Calculated properties

AgCuF2Se2Sr2 [P-4m2] by r²SCAN shifted to the HSE06 gap => refractive index at 589 nm (across c) 2.52, refractive index at 589 nm (along c) 2.36
BeCu2I4 [I-42m] by DFT (r2SCAN) => lowest optical phonon at the zone centre (negative if imaginary) 51.97 cm⁻¹, mean electronic relative permittivity 4.806, long-wavelength refractive index (mean over directions) 2.192, birefringence (extraordinary less ordinary index) -0.004
Ga3Ge2Mg8 [Cmmm] by DFT (r2SCAN) => elastic constant (C44) 38.6 GPa, elastic constant (C55) 24.4 GPa, elastic constant (C66) 37.8 GPa
BaB12H12 [P31c] by DFT (r2SCAN) => mean phonon frequency (Ba) 83 cm-1, mean phonon frequency (B) 724 cm-1, mean phonon frequency (H) 1381 cm-1
AgCsI2 [I4/mcm] by r²SCAN+rVV10 => electron density of states mass 0.34 m_e, effective density of conduction states at 300 K 5e+18 per cm³, distance to the next conduction band 0.99 eV, hole mass 2.0 m_e, hole density of states mass 3.0 m_e, effective density of valence states at 300 K 1.3e+20 per cm³
BaP2SrZn [Cmc21] by r²SCAN+rVV10 and r²SCAN => strongest Raman line 93 cm-1, strongest Raman line percent of area 21, strongest Raman line efficiency 1100 ×10⁻⁹ per cm per sr, total Raman efficiency 5100 ×10⁻⁹ per cm per sr, mean electronic permittivity 8.71
Ba3Cu3Ga8 [Immm] by DFT (r2SCAN) => interband ε2 (0.5 eV) 52, interband ε2 (0.75 eV) 39, interband ε2 (1 eV) 32, interband ε2 (1.25 eV) 29, interband ε2 (1.5 eV) 28, interband ε2 (2 eV) 24
Al8H8Mo3N16Nb [P63/mmc] by DFT-PBEsol => bulk modulus 79 GPa
Co3CrP4 [Pm] by hybrid DFT (HSE06) => sizes of the largest moments within atomic spheres (Cr) 1.64 μB, sizes of the largest moments within atomic spheres (Co) 1.12 μB
Cd3Mg2Se3Te2 [R3m], uniaxially strained by -1.2% along [0001] by SevenNet-0 (machine-learned potential) => lowest optical phonon at the zone centre (negative if imaginary) 22.93 cm⁻¹
B2MnV [Pnma] by DFT (r2SCAN) => net magnetic moment 0.0 μB/atom
K4O3Zn [P-1] by DFT (r2SCAN) => mean Bader basin volume (K) 20.1 Å³, mean Bader basin volume (Zn) 14.8 Å³, mean Bader basin volume (O) 19.2 Å³
NiO6Sr2Ti [Fm-3m] by hybrid DFT (HSE06) => computed least direct gap 1.62 eV, computed band gap with spin-orbit coupling 1.61 eV
K4P2S9V [Pna21] by r²SCAN+rVV10 => field gradient Vzz (V) 7.92 ×10²¹ V/m², field gradient's asymmetry (V) 0.04, quadrupole coupling size (V) 9.96 MHz, highest NQR line (V) 2.13 MHz
CuHg2InTe4 [Cm] by DFT-PBEsol => mean distance from the Te site to its 4 nearest neighbours 2.757 Å
BiCuS3Sr [P21/m] by DFT (r2SCAN) => mean phonon frequency (Sr) 107 cm-1, mean phonon frequency (Bi) 76 cm-1, mean phonon frequency (Cu) 96 cm-1, mean phonon frequency (S) 204 cm-1
Li2ZrGeS4 [P2/m] by hybrid DFT (HSE06) => computed band gap 0.5 eV
vacancy-ordered double perovskite rubidium hafnium chloride [Fm-3m] by r²SCAN+rVV10 => field gradient Vzz (Rb) 0.00 ×10²¹ V/m², field gradient Vzz (Hf) 0.00 ×10²¹ V/m², field gradient Vzz (Cl) 4.57 ×10²¹ V/m², field gradient's asymmetry (Cl) 0.00, quadrupole coupling size (Cl) 9.02 MHz, highest NQR line (Cl) 4.51 MHz
Cu(IO3)2·2H2O [P21/c] by r²SCAN+rVV10 => largest spin moment within a sphere 0.72 μB, mean spin splitting in the top 1 eV of filled states 0.023 eV, mean spin splitting in the bottom 1 eV of empty states 0.013 eV
Hg4TeS3 [Pmn21] by r²SCAN+rVV10 => elongation of the equilibrium shape 1.44, flatness of the equilibrium shape 1.015, share of the equilibrium shape on its main form of face 21 %, mean surface energy of the equilibrium shape 0.30 J/m², formation energy of a 5 nm particle -0.108 eV per atom, sphericity of the equilibrium shape 0.92
Ba2MnO4 [Pnma] by r²SCAN+U => mean electron effective mass 2.60 m_e
As2Sc3 [R-3m] by DFT-PBEsol => density of states within about 0.2 eV of the Fermi level 0.842 states/eV per atom
high-pressure δ-vanadium pentoxide by DFT (r2SCAN) => mean linear thermal expansion at 300 K 8.3 ppm/K, mean linear thermal expansion from 300 to 1000 K 9.4 ppm/K, fully quasi harmonic thermal expansion at 300 K 8.7 ppm/K, mean Gruneisen parameter at 300 K 1.03, thermal pressure at 300 K 2.9 MPa/K, zero point swelling 0.66 % of volume; vs observed: V2O5 (Pmmn): linear thermal expansion coefficient = 17.2 10⁻⁶/K (303 to 902 K, X-ray powder diffraction)
Au6GaLa2 [P-3m1] by DFT (r2SCAN) => elastic constant (C11) 116 GPa, elastic constant (C12) 77.0 GPa, elastic constant (C13) 92.0 GPa, elastic constant (C33) 142 GPa, elastic constant (C44) 29.8 GPa, elastic constant (C14) 10.0 GPa